Simulation summary

Tl4Sc3PaTe8 (R-3m); r2SCAN+rVV10; hull distance: 27 meV/atom; cohesive energy of the solid: 4.04 eV per atom; Fermi-level density of states: 0.22 per eV per atom; bare electronic specific heat coefficient γ: 8.5 mJ/(mol K²); density ρ: 7.13 g/cm^3; formation energy E_f calculated with spin–orbit coupling (SOC): -0.942 eV per atom
CuAu4Zn2Ge (R-3m); r²SCAN; hull distance: 104 meV/atom; cohesive energy of the solid: 3.09 eV per atom; Fermi-level density of states: 0.26 per eV per atom; bare electronic specific heat coefficient γ: 4.96 mJ/(mol K²); density ρ: 13.65 g/cm^3; formation energy E_f calculated with spin–orbit coupling (SOC): -0.042 eV per atom
LaYPdAu (Amm2); r²SCAN; hull distance: 23 meV/atom; cohesive energy of the solid: 4.78 eV per atom; Fermi-level density of states: 0.64 per eV per atom; bare electronic specific heat coefficient γ: 6.04 mJ/(mol K²); density ρ: 8.84 g/cm^3; formation energy E_f calculated with spin–orbit coupling (SOC): -0.906 eV per atom
Ca2LaRhO6 (P2_1/c); r²SCAN; hull distance: 109 meV/atom; cohesive energy of the solid: 5.50 eV per atom; Fermi-level density of states: 0.16 per eV per atom; bare electronic specific heat coefficient γ: 3.8 mJ/(mol K²); density ρ: 5.11 g/cm^3
La12In3Al (P4/mmm); r²SCAN; hull distance: 15 meV/atom; cohesive energy of the solid: 3.97 eV per atom; Fermi-level density of states: 1.32 per eV per atom; bare electronic specific heat coefficient γ: 49.9 mJ/(mol K²); density ρ: 6.55 g/cm^3
CeIrSi (P2_13); r²SCAN; hull distance: 0.0 meV/atom; cohesive energy of the solid: 6.30 eV per atom; Fermi-level density of states: 0.56 per eV per atom; bare electronic specific heat coefficient γ: 3.96 mJ/(mol K²); density ρ: 9.38 g/cm^3
Sr2Pd2In (Fdd2); r²SCAN; hull distance: 20 meV/atom; cohesive energy of the solid: 3.53 eV per atom; Fermi-level density of states: 0.57 per eV per atom; bare electronic specific heat coefficient γ: 6.70 mJ/(mol K²); density ρ: 6.41 g/cm^3
LaYBiI2 (P3m1); r2SCAN+rVV10; hull distance: 8 meV/atom; cohesive energy of the solid: 4.25 eV per atom; Fermi-level density of states: 0.35 per eV per atom; bare electronic specific heat coefficient γ: 4.10 mJ/(mol K²); density ρ: 6.10 g/cm^3; formation energy E_f calculated with spin–orbit coupling (SOC): -1.421 eV per atom
Rb4LiCe3Se8 (R-3m); r2SCAN+rVV10; hull distance: 38 meV/atom; cohesive energy of the solid: 4.24 eV per atom; Fermi-level density of states: 0.92 per eV per atom; bare electronic specific heat coefficient γ: 34.7 mJ/(mol K²); density ρ: 4.67 g/cm^3
BaSrGe4 (Immm); r²SCAN; hull distance: 89 meV/atom; cohesive energy of the solid: 3.74 eV per atom; Fermi-level density of states: 0.40 per eV per atom; bare electronic specific heat coefficient γ: 5.64 mJ/(mol K²); density ρ: 5.26 g/cm^3
ZrMn4Ni15 (P4/mmm); r²SCAN; hull distance: 22 meV/atom; cohesive energy of the solid: 4.65 eV per atom; Fermi-level density of states: 0.40 per eV per atom; bare electronic specific heat coefficient γ: 19.0 mJ/(mol K²); density ρ: 8.58 g/cm^3
Cr2FePt9 (P4/mmm); r²SCAN; hull distance: 0.0 meV/atom; cohesive energy of the solid: 5.55 eV per atom; Fermi-level density of states: 1.03 per eV per atom; bare electronic specific heat coefficient γ: 29.0 mJ/(mol K²); density ρ: 17.95 g/cm^3; formation energy E_f calculated with spin–orbit coupling (SOC): -0.308 eV per atom
YbNi2Ge2 (I4/mmm); r²SCAN; hull distance: 0.0 meV/atom; cohesive energy of the solid: 4.45 eV per atom; Fermi-level density of states: 0.87 per eV per atom; bare electronic specific heat coefficient γ: 10.25 mJ/(mol K²); density ρ: 9.10 g/cm^3; formation energy E_f calculated with spin–orbit coupling (SOC): -0.638 eV per atom; vs measured: Sommerfeld coefficient 136 mJ/(mol K²)
Hf4Mn3Ni (P2/m); r²SCAN; hull distance: 138 meV/atom; cohesive energy of the solid: 5.07 eV per atom; Fermi-level density of states: 0.79 per eV per atom; bare electronic specific heat coefficient γ: 14.96 mJ/(mol K²); density ρ: 11.23 g/cm^3; formation energy E_f calculated with spin–orbit coupling (SOC): -0.102 eV per atom
Au3In2Sb (Cmcm); r²SCAN; hull distance: 4 meV/atom; cohesive energy of the solid: 3.14 eV per atom; Fermi-level density of states: 0.31 per eV per atom; bare electronic specific heat coefficient γ: 4.38 mJ/(mol K²); density ρ: 11.46 g/cm^3; formation energy E_f calculated with spin–orbit coupling (SOC): -0.212 eV per atom
Ba3MgAg3 (C2/m); r²SCAN; hull distance: 16 meV/atom; cohesive energy of the solid: 2.58 eV per atom; Fermi-level density of states: 0.66 per eV per atom; bare electronic specific heat coefficient γ: 10.85 mJ/(mol K²); density ρ: 5.24 g/cm^3
Zr3Pt12Ga (P4/mmm); r²SCAN; hull distance: 1 meV/atom; cohesive energy of the solid: 6.47 eV per atom; Fermi-level density of states: 0.29 per eV per atom; bare electronic specific heat coefficient γ: 10.9 mJ/(mol K²); density ρ: 17.48 g/cm^3; formation energy E_f calculated with spin–orbit coupling (SOC): -0.931 eV per atom
Sr8PtIn2 (C2/m); r²SCAN; hull distance: 63 meV/atom; cohesive energy of the solid: 2.65 eV per atom; Fermi-level density of states: 0.71 per eV per atom; bare electronic specific heat coefficient γ: 18.5 mJ/(mol K²); density ρ: 4.40 g/cm^3; formation energy E_f calculated with spin–orbit coupling (SOC): -0.387 eV per atom
FeNi3 (P4/mmm); r²SCAN; hull distance: 86 meV/atom; cohesive energy of the solid: 4.70 eV per atom; Fermi-level density of states: 1.15 per eV per atom; bare electronic specific heat coefficient γ: 10.88 mJ/(mol K²); density ρ: 8.88 g/cm^3
Hf5Ir6Zn (Immm); r²SCAN; hull distance: 50 meV/atom; cohesive energy of the solid: 7.25 eV per atom; Fermi-level density of states: 0.42 per eV per atom; bare electronic specific heat coefficient γ: 12.0 mJ/(mol K²); density ρ: 17.42 g/cm^3; formation energy E_f calculated with spin–orbit coupling (SOC): -0.916 eV per atom
InSb2Se3 (P-3m1); r2SCAN+rVV10; hull distance: 26 meV/atom; cohesive energy of the solid: 3.11 eV per atom; Fermi-level density of states: 0.013 per eV per atom; bare electronic specific heat coefficient γ: 0.18 mJ/(mol K²); density ρ: 5.99 g/cm^3; formation energy E_f calculated with spin–orbit coupling (SOC): -0.380 eV per atom
La2GaSb4 (P-4m2); r2SCAN+rVV10; hull distance: 33 meV/atom; cohesive energy of the solid: 4.15 eV per atom; Fermi-level density of states: 0.27 per eV per atom; bare electronic specific heat coefficient γ: 4.48 mJ/(mol K²); density ρ: 6.82 g/cm^3; formation energy E_f calculated with spin–orbit coupling (SOC): -0.909 eV per atom
Ca2Zn2Ge (C2/m); r²SCAN; hull distance: 61 meV/atom; cohesive energy of the solid: 2.66 eV per atom; Fermi-level density of states: 0.29 per eV per atom; bare electronic specific heat coefficient γ: 3.40 mJ/(mol K²); density ρ: 4.17 g/cm^3
Zr4Sn2CN (P-3m1); r²SCAN; hull distance: 28 meV/atom; cohesive energy of the solid: 6.26 eV per atom; Fermi-level density of states: 0.35 per eV per atom; bare electronic specific heat coefficient γ: 6.56 mJ/(mol K²); density ρ: 7.38 g/cm^3; formation energy E_f calculated with spin–orbit coupling (SOC): -1.049 eV per atom